First-principles data

Ag₂FeInO₄ (P-3m1) by r2SCAN+U → ω_max 660 cm^-1, average phonon frequency ⟨ω⟩ 292 cm^-1, Debye temperature θ_D from the average phonon frequency 561 K, largest gap in the phonon spectrum 9 cm^-1, vibrational zero-point energy 54.4 meV per atom, c_v at 298 K 0.363 kJ/(kg K)
CsAsSe2 (Pbca), Se on As's site by HSE06 → transition level ε(0/1+) measured from the VBM 0.60 eV, transition level ε(0/1+) measured down from the CBM 1.40 eV, transition level ε(1-/0) measured from the VBM 0.76 eV, transition level ε(1-/0) measured down from the CBM 1.24 eV
Mn₅Si₂(001) surface (P4₁2₁2), terminated by Si (out of MnSi) over 2 Mn, MnSi, MnSi, 2 Mn, MnSi and 2 Mn and, on the other side, terminated by Mn (out of MnSi) over 2 Mn, MnSi and 2 Mn by r2SCAN → averaged surface energy E_surf 1.74 J/m2, mean surface stress (f_xx + f_yy)/2 (tension positive) 0.3 N/m
ScAsSe (I4/mmm) by r2SCAN → lowest q = 0 optical phonon frequency ν_opt (minus sign if imaginary) -205.8 cm^-1
bismuth oxysulfide (Pnnm) by HSE06 → volume 18 Å^3/atom
half-Heusler MnIrSb(100) surface, terminated by half a plane of Ir over MnSb by r2SCAN → γ_surf 1.6 J/m2
Li₃MnCl₆ (P2₁/c) by r2SCAN+U → magnetization M 0.0 μB per atom
Ir₉Pt (P-6m2) by PBEsol → ρ 22.50 g/cm^3, average nearest-neighbour interatomic distance 2.695 angstrom, a 2.721 angstrom, lattice parameter c 22.16 angstrom, mean bond length between the Ir site and its 12 nearest neighbours 2.715 angstrom
ZnNiFeF₆ (P4₂nm), for T = 300 K by r2SCAN+U → wavenumber below which modes carry 50% of the heat in a polycrystal with 100 nm grains 88 cm^-1, wavenumber below which modes carry 90% of the heat in a polycrystal with 100 nm grains 203 cm^-1
Ba₂AlAsSe₅ (Pnma) by r2SCAN+rVV10 → effective electron mass in the b direction 0.58 m0, electron effective mass along c 1.3 m0, m_e*[100] 1.8 m0
Rb₆ZnTl₆Ge₆(11-20) surface (R-3) by PBEsol → surface ionisation energy 1.9 eV
ScAgTe2O8 (Cmmm), (010) surface, 10.7 Å film by HSEsol → calculated VBM–CBM gap 1.1 eV
CrVF7 (C2) by r2SCAN+U+rVV10 → ΔE_f -3.0 eV/atom
NaCdSb (Pnma), temperature: 300 by r2SCAN → lattice thermal conductivity along the most conductive direction at 300 K (BTE, r2SCAN) 1.18 W m⁻¹ K⁻¹, average LTC at 300 K excluding isotope scattering, from r2SCAN Boltzmann transport calculations 0.94 W m⁻¹ K⁻¹, relative weight of four-phonon processes in the scattering of heat-conducting phonons at 300 K (r2SCAN Boltzmann transport) 10.7 %, MFP below which phonons contribute 50% of κ_lat at 300 K (r²SCAN, BTE) 14.9 nm, lattice contribution to the thermal conductivity along a at 300 K (Boltzmann transport, r2SCAN functional) 0.65 W m⁻¹ K⁻¹, lattice thermal conductivity along the b axis at 300 K (BTE, r2SCAN) 0.98 W m⁻¹ K⁻¹
La11V4O26 (P-1) by r2SCAN+U → average QTAIM atomic volume of La 19.1 Å^3, average QTAIM atomic volume of V 8.0 Å^3, average QTAIM atomic volume of O 16.0 Å^3
RbMgH₂F (P4/mmm), under uniaxial strain of +2.25% in the [110] direction by r2SCAN → a 4.126 angstrom, lattice parameter c 4.072 angstrom, ρ 3.133 g/cm^3, average nearest-neighbour interatomic distance 2.217 angstrom, minimum first-shell distance around F 2.036 angstrom, maximum distance from F to its first-shell neighbors 2.036 angstrom
AuAsO4 (C2/c), F on O's site, site 8f at 0.02 0.23 0.07, in equilibrium with the phases into which the crystal would decompose by r2SCAN with HSE06 band edges → defect formation energy ΔH_D,q (q = +1, E_F = E_V) -0.37 eV, defect formation energy ΔH_D,q (q = 0, E_F = E_V) 1.55 eV, defect formation energy ΔH_D,q (q = -1, E_F = E_V) 4.31 eV
Mo₂W₂Se₇S (Cm), under uniaxial strain of -1% in the [001] direction by rVV10 → energy relative to the unstrained structure 1.082 meV per atom, axial stress under uniaxial loading (tensile positive) -1.658 GPa
PtSTe/WSe₂ vdW heterojunction by r2SCAN+rVV10 → areal binding energy 15.97 meV Å⁻², interlayer distance d 3.703 angstrom, interfacial dipole -0.021 eV
Sc3ZrNi4 (R-3m) by r2SCAN → ħω_p 4.99 eV, root-mean-square Fermi velocity 4.72 ×10⁵ m/s, product of resistivity and mean free path 9.73 ×10⁻¹⁶ Ω m², lowest plasma frequency ω_p 4.73 eV, Drude plasma energy (maximum over directions) 5.11 eV, ρλ along the most favorable axis 9.31 ×10⁻¹⁶ Ω m²
ZnIr₂Te₄ (Fd-3m) by PET-OMAD-S (machine-learned potential) → lowest q = 0 optical phonon frequency ν_opt (minus sign if imaginary) 59.66 cm^-1, orientation-averaged phonon thermal conductivity at 300 K 7.699 W m⁻¹ K⁻¹, lattice thermal conductivity (κ_xx + κ_yy + κ_zz)/3 at 300 K with one isotope per element 7.789 W m⁻¹ K⁻¹
Nb₄CN (I-4m2) by r2SCAN → volume 14 Å^3/atom
CaRu₂Al₂B (P4/mmm) by r2SCAN → wavelength of the reflectance dip 530 nm, reflectance R(λ_dip) 33 %
glassy Ge₃₀Te₁₃Se₅₂S₅ (at.%) by r2SCAN+rVV10 (remark: a learned potential made the glass) → mass density 4.278 g/cm^3, Young's modulus (Y) 16.190 GPa, mean coordination 2.607, average bond length 2.413 angstrom, formation energy E_f -0.162 eV/atom
scandium oxysulfide (P6₃/mmc), native oxygen interstitial, in the growth limit that most favours this defect by r2SCAN with HSE06 band edges (remark: further charges may be stable) → defect formation energy ΔH_D,q (q = 0, E_F = E_V) 2.38 eV, defect formation energy ΔH_D,q (q = -2, E_F = E_V) 5.02 eV
SrCaPbCl6 (P42nm) by HSE06 → calculated minimum vertical gap between the valence and conduction bands 5.56 eV, calculated band-gap energy (incl. SOC) 4.63 eV, calculated lowest direct energy gap with spin–orbit effects 4.63 eV
cadmium metastannate(010) surface (P2₁/m), 11.4 Å thick film by HSEsol → calculated smallest direct gap 2.288 eV; vs experimental value: bulk CdSnO3 (Pnma): band gap 3.0 eV (powder)
Y₄SeS₂(10-11) surface (R-3m), 13.3 Å thick film by HSE06 → DOS near E_F (about ±0.2 eV) 0.504 states/eV per atom
Rb₂KNa₃Br₆ (C2/m) by r2SCAN+rVV10 → electron effective mass for density of states calculations 0.36 m0, CB effective density of states at 300 K 5.3e+18 cm⁻³, energy separation to the next conduction band 1.39 eV, hole effective mass 3.4 m0, hole DOS mass m_dh 4.4 m0, effective valence band density of states (300 K) 2.3e+20 cm⁻³
C₉H₅FN₂O₃ (P2₁/c) by r2SCAN+rVV10 → N 2p orbital occupancy per atom 2.5, occupied N 2p band centre relative to the VBM -5.11 eV, F 2p orbital occupancy per atom 5.3, occupied F 2p band centre relative to the VBM -5.51 eV
glassy Si₄₀N₄₀O₂₀, yttrium dopant on a silicon site, averaged over sites, E_F = E_VBM, μ_Y from hcp Y and μ_Si from elemental Si by r2SCAN (remark: the same calculation in HSE06 failed its lab check in oxides; a learned potential made the glass) → E_f (q = 0) 1.32 eV, E_f (q = -1) 1.72 eV
Sc2Te3 (Fddd), interstitial Li, in the growth that favours it most by r2SCAN+rVV10 with HSE06 band edges → defect formation enthalpy with the Fermi energy at midgap -0.15 eV